First-principles data

## Ti4MoAl5 (space group #12)
r2SCAN results
density: 4.45 g/cm³
cohesive energy: 4.64 eV/atom
states at Fermi level: 0.66 per eV per atom

## ordered WSe1.75Te0.25 (space group #156)
LDA (VWN) results
theoretical smallest direct gap: 1.187 eV

## β′-AuZn
MACE-MPA-0 (machine-learned potential) results
volume: 16.2 Å³/atom
observed: volume 15.48 Å³/atom (diffraction)

## Ta2O5 (space group Cmmm), started as Cmmm
r2SCAN results
static dielectric constant: 286.7
observed: Ta2O5 (β): static permittivity 24 (292 K, at 1 kHz)

## CuPd (space group #221), same cell size and shape as BePd
PBEsol results
mean distance to the nearest neighbour: 2.423 Å
mean distance from the Cu site to its 8 nearest neighbours: 2.423 Å

## CsRu3RhAs4 (space group #28)
r2SCAN+rVV10 results
density: 5.83 g/cm³
cohesive energy: 4.67 eV/atom
states at Fermi level: 0.625 per eV per atom

## NaTaO3 (space group R3c)
PBEsol, of the electrons alone, at long wavelengths results
refractive index: 2.268
birefringence: 0.004

## Tl2Lu2CdTe5 (space group #156)
PBE results
volume: 34.8 Å³/atom

## SnSi5Ge2C4 (space group Pm)
r2SCAN results
theoretical band gap: 0.00 eV

## ordered Rb0.5K0.5Br (space group #225)
HSE06 results
theoretical band gap: 5.34 eV

## NaLuCdTe3 (space group #63)
r2SCAN+rVV10 results
formation energy: -1.08 eV/atom

## GaSe (Cd doping 10^18.05/cm³, Te doping 10^20.7/cm³, growth temp. 900°C, anion share 1)
HSE06 defect energies in mass-action equilibrium results
log10 of the holes per cm³: 16.45
log10 of the compensating charge per cm³: 15.77

## CsNbBr3 (space group #194)
HSE06 results
volume: 33.4 Å³/atom

## Sr2Cd3I10 (space group #12)
HSE06+D3 results
theoretical band gap: 2.34 eV

## YMg3Au4 (space group #229), wavelength: 633, thickness: 10
PBE results
least plasma energy over polarisations: 6.48 eV
reflectance at 633 nm: 85 %
plasmonic quality −ε1/ε2 at 633 nm: 2.72
lightness L*: 88
redness a*: 6
yellowness b*: 11

## La7CoI12 (space group #2)
r2SCAN results
remark: the magnetic order is undecided
magnetic moment: 0.05 μB/atom